Computed values

Compound & Space group & System & Theory & Remark & Sommerfeld coefficient [mJ/(mol K²)] & measured \\
\hline
NbW2Ir3 & P4/mmm & - & PBEsol+DMFT & - & 8.334 & - \\
Sc$_{2}$PdAg & Fm$\bar{3}$m, no. 225 & - & PBEsol+DMFT & - & 7.376 & - \\
Ru2CoAl2 & I4/mmm & - & PBEsol+DMFT & - & 55.40 & - \\
Ru2NiAl2 & I4mm & +2.4% uniaxial strain along [001] & PBEsol+DMFT & - & 14.715 & - \\
LiCo2SbSe4 & I-42m & -1% biaxial strain in the (001) plane & PBEsol+DMFT & - & 39.744 & - \\
KNi2Se2 & I4/mmm & at 8 GPa & PBEsol+DMFT & - & 15.010 & KNi2Se2 (I4/mmm): Sommerfeld coefficient = 44 mJ/(mol K²) (with a mass enhanced only at low temperatures, from 2 to 10 K, by heat capacity, on a powder) \\
Co3Si & Fm-3m & - & PBEsol+DMFT & - & 92.92 & - \\
Sr$_{2}$RhGa$_{6}$(10$\bar{1}$0) & P$\bar{3}$m1, no. 164 & thickness t = 10.4 Å & PBEsol+DMFT & - & 9.036 & - \\
V3Pt & Pm-3m & - & PBEsol+DMFT & - & 22.612 & - \\
ZnV$_{2}$Se$_{4}$ & C2/m, no. 12 & biaxially strained by +1% in the (001) plane & PBEsol+DMFT & - & 26.103 & - \\
Mo$_{5}$Nb$_{3}$ & P4/mmm, no. 123 & - & PBEsol+DMFT & - & 9.912 & - \\
CrB$_{2}$ & R$\bar{3}$m, no. 166 & - & PBEsol+DMFT & - & 3.531 & CrB2 (P6/mmm): Sommerfeld coefficient = 13.59 mJ/(mol K²) \\
MoPt$_{3}$ & Pmmn, no. 59 & - & PBEsol+DMFT & - & 8.508 & - \\
TiNbCu$_{4}$Al$_{2}$ & P4/mmm, no. 123 & - & PBEsol+DMFT & - & 18.024 & - \\
Sc$_{2}$MoGa$_{5}$(100) & I4mm, no. 107 & thickness t = 6.1 Å & PBEsol+DMFT & - & 9.920 & - \\
V$_{3}$Mo$_{3}$Au$_{2}$ & R32, no. 155 & fixed V$_{3}$Mo$_{3}$Ni$_{2}$ cell & PBEsol+DMFT & - & 31.920 & - \\
Ba4Hf3RuO12 & P4/mmm & - & PBEsol+DMFT & - & 37.14 & - \\
CuSiSO$_{2}$ & Pmc2$_{1}$, no. 26 & external pressure of 1 GPa & PBEsol+DMFT & - & 3.520 & - \\
Ta$_{5}$Mn$_{4}$Ni & P4/mmm, no. 123 & biaxially strained by +1% in the (001) plane & PBEsol+DMFT & - & 18.49 & - \\
Ni4Cu5 & I4/mmm & - & PBEsol+DMFT & - & 35.100 & - \\
TaMoPt6 & P-6m2 & - & PBEsol+DMFT & - & 11.088 & - \\
Rh$_{10}$ZnCd & I4/mmm, no. 139 & - & PBEsol+DMFT & - & 47.46 & - \\
CoNi$_{2}$ & - & slab cut parallel to the (0001) plane, roughly 12 Å in thickness, a {111} face of the cubic parent, outermost nickel substituted with platinum & PBEsol+DMFT & - & 51.90 & - \\
Co$_{3}$In$_{2}$Ge & Cmmm, no. 65 & - & PBEsol+DMFT & - & 15.042 & - \\
RuIr(001) & Pmma, no. 51 & thickness t = 9.4 Å & PBEsol+DMFT & - & 8.142 & - \\
PtSnV$_{2}$Se$_{8}$ & C2/m, no. 12 & nanosheet, number of layers: 2 & PBEsol+DMFT & doubtful: the cells may differ in a second way, such as a distortion that only some of them made, so their differences needn't come from the stated change & 49.54 & - \\
Sr$_{2}$Ni$_{2}$As$_{2}$N & C2/m, no. 12 & +1% uniaxial deformation along [001] & PBEsol+DMFT & - & 11.438 & - \\
alpha-TiPt & - & +3% uniaxial deformation along [010] & PBEsol+DMFT & - & 6.852 & - \\
MgNb$_{2}$Ir$_{2}$(100) & P4/mbm, no. 127 & thickness t = 3.8 Å & PBEsol+DMFT & - & 19.125 & - \\
CoGaGe & P4/nmm, no. 129 & biaxially strained by -1.2% in the (001) plane & PBEsol+DMFT & - & 5.022 & - \\
TiPtGe & P4$_{2}$/mmc, no. 131 & - & PBEsol+DMFT & - & 3.066 & - \\
CoAuSn$_{4}$ & P4/mmm, no. 123 & - & PBEsol+DMFT & - & 7.668 & - \\